Calculated properties

silver lanthanum molybdate (I-4, no. 82) by DFT-r2SCAN -> formation energy from the elements -2.35 eV/atom
Fr2LuAgBr6 (Fm-3m, no. 225) by DFT-PBEsol -> formation energy from the elements -1.66 eV/atom
double perovskite barium magnesium tungstate (Fm-3m, no. 225) by DFT-HSE06 -> formation energy from the elements -2.83 eV/atom
Al5AsSb4 (I-4, no. 82) by DFT-r2SCAN -> formation energy from the elements -0.32 eV/atom
ScAuHg (P4/mmm) by optB88-vdW -> formation energy from the elements -0.68 eV/atom
Ge2Bi2Te5 (P1, no. 1), P1 configuration, 44% heteroatomic pairs by LAK (remark: doubtful: it includes the strain energy of another functional's geometry) -> formation energy from the elements 0.00 eV/atom [observed: Ge2Bi2Te5 (P-3m1): formation enthalpy -210 kJ/mol (powder, 298 K, EMF of concentration cells)]
C32H32CuN2O10 (P-1, no. 2) by r²SCAN+rVV10 -> formation energy from the elements -0.32 eV/atom
La2ScIr4As3 (P-4m2) by DFT-r2SCAN -> formation energy from the elements -0.96 eV/atom
MnAuZn2 (Fm-3m, no. 225) by DFT-r2SCAN -> formation energy from the elements -0.19 eV/atom
Sc2Zn5Ga (Amm2, no. 38) by DFT-r2SCAN -> formation energy from the elements -0.37 eV/atom
Ir3PdGa4 (P4/mmm, no. 123) by DFT-r2SCAN -> formation energy from the elements -0.44 eV/atom
potassium bismuthate (R-3, no. 148) by HSEsol -> formation energy from the elements -1.17 eV/atom
Pd13Tl9 (P-3m1, no. 164) by DFT-r2SCAN -> formation energy from the elements -0.25 eV/atom
antiperovskite Ti3InN by SevenNet-l3i5+D3(BJ) (machine-learned potential) -> formation energy from the elements -0.99 eV/atom
Rh3Ga3Ge4 (Im-3m, no. 229) by DFT-r2SCAN -> formation energy from the elements -0.45 eV/atom
La2CuSbS6 (P2_1/c, no. 14) by DFT-r2SCAN -> formation energy from the elements -1.35 eV/atom
Sn7Ge16RuO48 (P1) by DFT-r2SCAN -> formation energy from the elements -1.72 eV/atom
MnCo2Se4 (C2/m) by SevenNet-l3i5 (machine-learned potential) -> formation energy from the elements -0.32 eV/atom
K2Cu5Te5 (Cmcm, no. 63) by r²SCAN+rVV10 -> formation energy from the elements -0.42 eV/atom
CsAlSi (P-6m2, no. 187) by RPA@r²SCAN -> formation energy from the elements -0.10 eV/atom
Ti5Mo (P-3m1) by DFT-r2SCAN -> formation energy from the elements 0.04 eV/atom
LaAg2Sn2 (P4/nmm, no. 129) by DFT-r2SCAN -> formation energy from the elements -0.45 eV/atom
spinel cadmium indate by HSE06+D3 -> formation energy from the elements -1.55 eV/atom
Ba8Sr7Bi8PdIn8O48 (P1, no. 1) by B3LYP -> formation energy from the elements -1.91 eV/atom
LaNiAl4 (Pmma) by DFT-r2SCAN -> formation energy from the elements -0.51 eV/atom
Sr2PdCu (R3m, no. 160) by PET-MAD-S 1.6 (machine-learned potential) -> formation energy from the elements -0.37 eV/atom
CsPbAs (R3m, no. 160) by DFT-PBEsol -> formation energy from the elements -0.34 eV/atom
Cd5ZnS4Te2 (P3m1, no. 156) by DFT-PBEsol -> formation energy from the elements -0.51 eV/atom
LiCa2Rh2 (Immm, no. 71) by DFT-r2SCAN -> formation energy from the elements -0.33 eV/atom
BaPtAs2 (Cm, no. 8) by r²SCAN+rVV10 -> formation energy from the elements -0.90 eV/atom
molybdenum(III) oxide (R-3c, no. 167) by r²SCAN+U -> formation energy from the elements -1.84 eV/atom
VMnSb (F-43m, no. 216) by DFT-r2SCAN -> formation energy from the elements -0.20 eV/atom